Computed values

formula	space group	system	theory	result	measured
PdMg2	Fd-3m	-	r2SCAN	ħω_p 4.29 eV; root mean square (RMS) electron velocity on the Fermi surface 5.87 ×10⁵ m/s; electrical resistivity times electron MFP 17.2 ×10⁻¹⁶ Ω m²	-
Pt2NiCoLa8	P2/m	-	r2SCAN	Ni 3d orbital occupancy per atom 8.8; barycentre of the filled part of the Ni 3d band referenced to the Fermi energy -2.28 eV; Pt 5d orbital occupancy per atom 8.8; barycentre of the filled part of the Pt 5d band referenced to the Fermi energy -3.98 eV	-
tetragonal Hf3Si2(100) covered by bcc Li(110)	-	-	r2SCAN+rVV10	work of separation (WoS) 1.94 J m-2; shortest interatomic distance across the interface 2.52 Å; contact potential across the interface -0.114 eV	-
GaCo4Mn3	I4/mmm	-	r2SCAN	net magnetization 1.52 μB/atom	-
triclinic Te3SeO8(001) covered by chalcopyrite AgInTe2(110)	-	-	r2SCAN+rVV10	work of separation (WoS) 0.31 J m-2; shortest interatomic distance across the interface 2.25 Å; interface dipole potential step ΔV 0.91 eV	-
Sr3CrSn2O9	C2/m	-	r2SCAN+U	C11 298 GPa; C12 104 GPa; C13 104 GPa; C22 309 GPa; C23 107 GPa; C33 306 GPa	-
NbIr	P4/mmm	-0.5% uniaxial strain along [100]	HSE06	min. optical phonon freq. at Γ (imag. as negative) 150.5 cm-1	-
hcp Lu(10-10) covered by cubic ScS(100)	-	-	r2SCAN+rVV10	work of separation (WoS) 1.57 J m-2; shortest interatomic distance across the interface 2.62 Å; contact potential across the interface -0.94 eV	-
AgCd2GaSe4	I-42m	at 300 K	r2SCAN+rVV10	lattice contribution to the thermal conductivity along a within one grain of size 100 nm 1.0 W/(m K); κ_L along b in a single 100 nm grain 1.0 W/(m K); c-axis lattice thermal conductivity of a single 100 nm grain 0.94 W/(m K)	-
BaSr3Ti4O12	P4/mmm	(101) surface, ending in half a plane of BaO over TiO2, from the bulk band edges	r2SCAN	surface electron affinity χ 2.69 eV	-
Pt2Zr2Ge	P4/mbm	-	r2SCAN	volume-normalized absorption cross section of a small nanosphere in water (400–700 nm) 12 μm²/μm³; volume-normalized absorption cross section of a small nanosphere in water (700–1350 nm) 3.6 μm²/μm³	-
molysite (FeCl3)	R-3	-	r2SCAN+U+rVV10 and HSE06	static relative permittivity 8.3	-
Pb2Bi2S5	P3m1	P3m1 order with 36% unlike pairs	rev-vdW-DF2	relative energy vs. the P-3m1 ordering with 29% heteroatomic pairs 21.89 meV/atom	-
MnP2O6	C2/c	-	r2SCAN+U	formation energy -2.43 eV per atom	-
C15H17N5S2	P-1	-	r2SCAN+rVV10	first-neighbor distance r(H–N) 1.04 Å; first-neighbor distance r(C–H) 1.08 Å; first-neighbor distance r(C–N) 1.31 Å; C–C nearest-neighbor distance 1.38 Å; first-neighbor distance r(C–S) 1.67 Å	-
MnMgSb2S4Br2	C2/m	-	r2SCAN+rVV10	effective electron mass in the b direction 0.22 m₀; electron effective mass m_e* at 16° from the (001) normal 1.6 m₀; m_e* at 16° from a 7.4 m₀	-
RuTiSi	Pnma	-	r2SCAN	C55 99.5 GPa; C66 97.9 GPa	-
PdNi2Nb2	P4/mbm	-	r2SCAN	niobium electric field gradient (V_zz) -4.74 ×10²¹ V/m²; EFG asymmetry (Nb) 0.28; magnitude of the Nb quadrupole coupling constant 36.7 MHz; highest-frequency Nb NQR line 6.08 MHz; nickel electric field gradient (V_zz) 4.08 ×10²¹ V/m²; EFG asymmetry (Ni) 0.39	-
HfZr2Pt2	P4/mbm	-	r2SCAN	density of electronic states at ε_F 1.05 per eV per atom	-
Ge2SiC	P-4m2	-	r2SCAN	cell volume per atom 16.4 Å³/atom	-
Cu3Ba2P	Pmm2	-	r2SCAN	formation energy -0.38 eV per atom	-
MnBaF4	Cmc2_1	-	AM05	cell volume per atom 16.0 Å³/atom	volume 15.93 Å³/atom (255 K, diffraction)
ZrScGe2As2	P4mm	-	PBEsol	cell volume per atom 18.5 Å³/atom	-
TiTl2Cl5	Pmmm	-	r2SCAN+U+rVV10	titanium electric field gradient (V_zz) 7.00 ×10²¹ V/m²; EFG asymmetry (Ti) 0.86; magnitude of the Ti quadrupole coupling constant 41.8 MHz; highest-frequency Ti NQR line 8.25 MHz	-